DFT results

Compound & Symmetry & System & Method & Remark & Result & experiment \\
\hline
MgZn3SeTe3 & Cm & (010) surface, 10.7 Å film & DFT (r2SCAN) & - & surface electron affinity χ 3.32 eV & - \\
Br$_{2}$FGd & P6$_{3}$/mmc & - & r2SCAN+rVV10 & - & μ_Gd 6.88 μB & - \\
Al$_{20}$LaV$_{2}$ & Fd-3m & - & DFT-PBE & - & longitudinal sound speed c$_{l}$ 7.11 km/s; transverse sound velocity 4.22 km/s; θ$_{D}$ 542 K & Debye temperature 430 K (CeCr2Al20-type cubic, powder, calorimetric, heat capacity) \\
bismuth disulfide & C2/m & - & r2SCAN+rVV10 & - & stiffness coefficient c$_{44}$ 5.5 GPa; stiffness coefficient c$_{55}$ 9.3 GPa; stiffness coefficient c$_{66}$ 16.2 GPa; stiffness coefficient c$_{15}$ -1.8 GPa; stiffness coefficient c$_{25}$ 1.1 GPa; stiffness coefficient c$_{35}$ -7.7 GPa & - \\
Pd$_{2}$Rh$_{2}$Ru & P-3m1 & - & DFT (r2SCAN) & - & shear modulus 97.5 GPa; E-modulus 258 GPa; Poisson ratio 0.32; mass density 12.2 g/cm^3; bulk modulus 241 GPa; elastic anisotropy index Aᵁ 0.97 & - \\
InLaS$_{3}$ & Pnma & - & r2SCAN with HSE06 band edges & - & p-type Fermi-level pinning energy relative to the valence band maximum 0.29 eV; n-type Fermi-level limit below the conduction band edge 0.08 eV & - \\
Be3Ti4N6 & P-6m2 & - & DFT (r2SCAN) & - & volume 8.5 Å3/atom & - \\
potassium monosilicide & I4$_{1}$/acd & - & DFT (r2SCAN) & - & bulk modulus K 19 GPa & - \\
α-ditantalum carbide & P-3m1 & - & r2SCAN+D3(BJ)-ATM & - & electronic density of states near the Fermi level (within about 0.4 eV) 0.244 states/eV per atom & - \\
CoGe$_{2}$RhY & I-4m2 & - & DFT (r2SCAN) & - & bare plasma frequency ω$_{pl}$ 3.46 eV; Fermi velocity v$_{F}$ (rms) 4.04 ×10⁵ m/s; resistivity–mean free path product (ρλ) 17.3 ×10⁻¹⁶ Ω m²; minimum plasma frequency 3.22 eV; ω$_{p}$,max 3.91 eV; ρλ product along the best axis 14.7 ×10⁻¹⁶ Ω m² & - \\
Pt$_{4}$Sn$_{5}$ & P6$_{3}$/mmc & - & DFT (r2SCAN) & - & absorptive part of the interband relative permittivity at 0.5 eV 47; absorptive part of the interband relative permittivity at 0.75 eV 42; absorptive part of the interband relative permittivity at 1 eV 32; absorptive part of the interband relative permittivity at 1.25 eV 22; absorptive part of the interband relative permittivity at 1.5 eV 19; absorptive part of the interband relative permittivity at 2 eV 15 & - \\
Ag3TlZrS4 & P-43m & - & DFT-PBEsol & - & orientationally averaged effective hole mass (harmonic average) 0.747 m₀ & - \\
GeInSe & R-3m & interstitial H atom (H$_\text{i}$) & r2SCAN+rVV10 with HSE06 band edges & - & (+/-) thermodynamic transition level above the valence band edge 0.43 eV; (+/-) thermodynamic transition level below the conduction band edge 0.31 eV & - \\
Pt4GaSb & P4/mmm & - & DFT (r2SCAN) & - & L* value 82; CIELAB a* -2; b* value 5; chroma (C*$_{ab}$) 5 & - \\
CaAl2Si2-type BaMg2As2 & P-3m1 & (10-11) surface, ending in Mg over As & r2SCAN+rVV10 & - & directionally averaged tensile surface stress 0.4 N/m & - \\
N$_{3}$WY & Ama2 & conduction-band electrons & r2SCAN with spin–orbit coupling & - & Seebeck coefficient α for a doping density of 1e+18/cm³ at 600 K -614 uV/K; Seebeck coefficient α for a doping density of 1e+19/cm³ at 600 K -415 uV/K; Seebeck coefficient α for a doping density of 1e+20/cm³ at 600 K -219 uV/K; Seebeck coefficient α for a doping density of 1e+21/cm³ at 600 K -51 uV/K & - \\
Au3Zn2 & Fdd2 & - & DFT (r2SCAN) & - & calculated band gap E$_{g}$ 0.00 eV & - \\
MnS$_{3}$Sr$_{2}$ & Pnma & - & DFT (r2SCAN) & - & band gap pressure coefficient -52.2 meV/GPa; calculated band gap volume deformation potential 2.66 eV; calculated logarithmic volume derivative of the minimum direct bandgap 2.66 eV; slope of ln(magnetic moment) vs. ln(volume) 0.11; bulk modulus 51.0 GPa & - \\
Ag$_{3}$Ba$_{4}$Ga & Pmm2 & - & DFT (r2SCAN) & - & absorptive part of the interband relative permittivity at 3 eV 6.3; absorptive part of the interband relative permittivity at 5 eV 3.6 & - \\
GeO$_{4}$Sn & Cmmm & (010)-oriented surface & DFT (r2SCAN) & - & surface energy per unit area 1.35 J/m² & - \\
Lu$_{2}$O$_{6}$Sr$_{3}$ & I4/mmm & positive charge carriers (holes) & r2SCAN with spin–orbit coupling & - & Seebeck coefficient α for a doping density of 1e+18/cm³ at 600 K 756 uV/K; Seebeck coefficient α for a doping density of 1e+19/cm³ at 600 K 558 uV/K; Seebeck coefficient α for a doping density of 1e+20/cm³ at 600 K 360 uV/K; Seebeck coefficient α for a doping density of 1e+21/cm³ at 600 K 171 uV/K & - \\
CaTi5O11 & Pnma & (100) surface, ending in 2 O over 2 Ti and 3 O & DFT (r2SCAN) & - & occupied surface-state energy referenced to the valence band top 0.13 eV; directionally averaged tensile surface stress 1.1 N/m & - \\
P63/mmc Lu(0001) on P63/mmc Hf(10-11) & - & - & r2SCAN+rVV10 & - & work of separation W$_{sep}$ 3.21 J/m²; shortest interatomic distance across the interface 3.01 Å; Φ(Lu) − Φ(Hf) -0.36 eV & - \\
Mg$_{2}$PdZn & P4/mmm & - & DFT (r2SCAN) & - & volume 16.5 Å3/atom & - \\
Br$_{5}$CePr & P2$_{1}$/m & - & r2SCAN+rVV10 & 4f levels left out & E$_{hull}$ 1 meV/atom; mass density 5.16 g/cm^3; net magnetic moment excluding Pr 4f moments 2 μB per formula unit & - \\
crystalline AuIr on amorphous HfO2 with 4.5 O/nm² between them & - & - & DFT (r2SCAN) & a learned potential made the glass & separated-electrode WF 6.237 eV; unrelaxed W$_{sep}$ 2.035 J/m² & - \\
Ba$_{2}$O$_{10}$P$_{2}$U & C2/m & (100)-oriented surface, O termination above Ba, from the bulk band edges & DFT (r2SCAN) & - & surface electron affinity χ 4.53 eV & - \\
Bi$_{2}$O$_{6}$Sr & P-31m & Er incorporated on the Sr sublattice (Er$_\text{Sr}$), chemical potentials set by the host's decomposition products & r2SCAN with HSE06 band edges & further charges may be stable & defect formation energy at the valence band maximum (q = +1) -1.14 eV & - \\
CaGaTaO5 & C2/c & - & r2SCAN shifted to the HSE06 gap & - & real part of the refractive index for E ∥ b at 589 nm 1.94; refractive index at 589 nm in a direction 42° from the a axis 1.95; n at 589 nm along the indicatrix axis 18° from the crystallographic c axis 1.96 & - \\
NbCr3C3 & R3m & double counting: fixed, bands: pbesol, kelvin: 600 & PBEsol+DMFT at 600 K with a fixed double counting & - & spectral weight on magnetic ions normalised to the total at the poorer edge of the DMFT energy gap, assigned 0 if there is no gap or a broad band sets it 0.00 % & - \\
GaSe$_{5}$Sr$_{2}$Te & Cmc2$_{1}$ & - & r2SCAN+rVV10 & - & volume 27.2 Å3/atom & - \\
BiIn$_{4}$Pd$_{15}$ & P4/mmm & - & DFT (r2SCAN) & - & Pd 4d partial density of states at the Fermi level per eV per Pd atom 0.62; In 5s partial density of states at the Fermi level per eV per In atom 0.19; In 5p partial density of states at the Fermi level per eV per In atom 0.17; Bi 6s partial density of states at the Fermi level per eV per Bi atom 0.022; Bi 6p partial density of states at the Fermi level per eV per Bi atom 0.26 & - \\